## Na2SrV2O7 (space group R32)
r²SCAN results
cell volume per atom: 18.4 Å3/atom

## Co2MnNi6 (space group C2/m)
HSE06 results
cell volume per atom: 11.7 Å3/atom

## Ti5Ta4Pt (space group P4/mmm)
r²SCAN results
cell volume per atom: 17.0 Å3/atom

## RhIrPd (space group Pmmn)
r²SCAN results
cell volume per atom: 14.2 Å3/atom

## Y12Ni5Al (space group Immm)
r²SCAN results
cell volume per atom: 24.6 Å3/atom

## MgAgZn4Al6 (space group C2/m)
PET-OMAD-S (machine-learned potential) results
cell volume per atom: 16.0 Å3/atom

## K2PaMoO6 (space group I4/mmm)
r²SCAN results
cell volume per atom: 14.4 Å3/atom

## Hg2AsF6 (space group I4/mmm)
r²SCAN+rVV10 results
cell volume per atom: 17.6 Å3/atom

## MgHf3Pd4 (space group P4/mmm)
r²SCAN results
cell volume per atom: 17.7 Å3/atom

## SrCaBN2Cl (space group Pnma)
r²SCAN results
cell volume per atom: 18.3 Å3/atom

## Ca2Y2AgAuTe6 (space group Amm2), +2% biaxial strain in the (001) plane
r²SCAN results
cell volume per atom: 30.4 Å3/atom

## Ba3LaYS6 (space group R-3c)
r²SCAN+rVV10 results
cell volume per atom: 28.3 Å3/atom

## TaRu2Ti (space group Fm-3m)
r²SCAN results
cell volume per atom: 15.1 Å3/atom

## NiSnGe (space group F-43m)
r²SCAN results
cell volume per atom: 17.7 Å3/atom

## CsErHgS3 (space group Cmcm)
r²SCAN+rVV10 results
cell volume per atom: 27.6 Å3/atom

## CrHf7Zr8O32 (space group I-42m)
r²SCAN results
cell volume per atom: 11.0 Å3/atom

## Au2CuIn2Sn (space group R3m)
PBEsol results
cell volume per atom: 21.6 Å3/atom

## epsilon-cobalt metal (space group P4_132), -3% biaxial strain in the (110) plane
r²SCAN results
cell volume per atom: 10.6 Å3/atom
measured: unstrained Co (Fm-3m): volume = 11.17 Å³/atom (diffraction)

## NbSe (niobium monoselenide) (space group P6_3/mmc)
rMS-RPBEl results
cell volume per atom: 17.6 Å3/atom

## LiCuAl2S4 (space group Pmn21)
r²SCAN results
cell volume per atom: 19.0 Å3/atom

## In3SiF7 (space group Cm)
r²SCAN+rVV10 results
cell volume per atom: 16.6 Å3/atom

## MnCoPtNi6 (space group Cm)
PBEsol results
cell volume per atom: 11.2 Å3/atom

## NaBaGaSe3 (space group Pnma)
r²SCAN+rVV10 results
cell volume per atom: 27.9 Å3/atom
measured: volume = 28.08 Å³/atom (296 K, diffraction)

## Ti5MnRu4 (space group P4/mmm)
r²SCAN results
cell volume per atom: 14.2 Å3/atom

## Pd14SnTe (space group P4/mmm)
r²SCAN results
cell volume per atom: 15.6 Å3/atom

## MgGa2S2Se2 (space group P1)
HSE06 results
cell volume per atom: 24.1 Å3/atom

## NaMn3Cl8 (space group C2/m)
r²SCAN+U+rVV10 results
cell volume per atom: 23.1 Å3/atom

## Tm3GaN (space group Pm-3m)
r²SCAN results
cell volume per atom: 19.8 Å3/atom

## GaPbIO6 (space group P312), -0.5% biaxial strain in the (0001) plane
PBEsol results
cell volume per atom: 13.8 Å3/atom

## Y3InN (space group Pm-3m)
r²SCAN results
cell volume per atom: 22.3 Å3/atom

## Na2ZnSn2S6 (space group Fdd2)
HSEsol results
cell volume per atom: 25.1 Å3/atom
measured: volume = 25.28 Å³/atom (293 K, diffraction)

## Y2TiRh4P3 (space group P-4m2)
r²SCAN results
cell volume per atom: 16.3 Å3/atom